Formula & Space group & Case & Functional & Remark & Result & measured \\
\hline
Ca$_{2}$Mn$_{2}$Ni$_{15}$ & R-3m & - & DFT (r2SCAN) & - & average volume per atom 12.7 Å³/atom & - \\
K$_{3}$PrBi$_{2}$Se$_{6}$ & C2/m & - & r²SCAN+rVV10 & 4f levels left out & convex hull distance ΔE$_{hull}$ 1 meV/atom; ρ$_{calc}$ 5.25 g/cm3; energy of formation including the spin-orbit interaction -1.248 eV/atom & - \\
SiP$_{4}$H$_{8}$ & P2$_{1}$/c & - & r²SCAN+rVV10 & - & C44 5.5 GPa; C55 4.9 GPa; C66 3.9 GPa; C15 -0.9 GPa; C25 -0.1 GPa; C35 -0.9 GPa & - \\
greenockite (cadmium monosulfide) & - & S(2p3/2) photoemission peak & hybrid DFT (HSE06) & - & core-level-to-VBM binding energy difference 159.96 eV & - \\
HfGeCl6 & P-31c & - & r²SCAN+rVV10 & - & C11 35.1 GPa; C12 19.5 GPa; C13 5.2 GPa; C33 22.5 GPa; C44 6.3 GPa; C15 -1.9 GPa & - \\
WRu$_{3}$C$_{4}$ & R3m & - & hybrid DFT (HSE06) & - & lowest zone-centre optic mode frequency (negative when imaginary) 143.1 cm^-1 & - \\
tantalum disulphide (TaS$_{2}$) & R-3m & under biaxial strain of -1.6% in the (0001) plane & r²SCAN+D3(BJ) & - & average volume per atom 19.2 Å³/atom & unstrained TaS2 (Fmm2): volume = 35.06 Å³/atom (diffraction) \\
Mn3Ni7Ge2 & I4/mmm & - & DFT (PBEsol) & - & mean current spin polarization ⟨P⟩ (e-ph scattering only) 88 %; phonon-limited current spin polarization P, maximized over direction 89 %; unsigned mean current spin polarisation with phonon scattering alone 88 %; phonon-limited resistivity along the most conductive direction at room temperature 16.48 μΩ·cm & - \\
elemental tin (Sn) & I4/m & - & DFT (r2SCAN) & - & R at λ = 450 nm 84 %; R at λ = 550 nm 86 %; R at λ = 633 nm 87 %; R at λ = 650 nm 87 % & - \\
Sc$_{3}$PtZn$_{2}$ & P-3m1 & - & DFT (r2SCAN) & - & density of states at the Fermi level with spin-orbit coupling 0.65 per eV per atom; cohesion energy calculated with SO coupling 4.09 eV/atom & - \\
Ga$_{7}$AlP$_{2}$Sb$_{6}$ & R3m & - & DFT (PBEsol) & - & formation energy -0.14 eV/atom & - \\
La$_{6}$Ge$_{3}$I$_{5}$ & P-1 & Se-on-I substitution (site 2 of 3), 1 out of 10 & PET-MAD-S 1.6 (machine-learned potential) & - & substitution energy 0.07 eV & - \\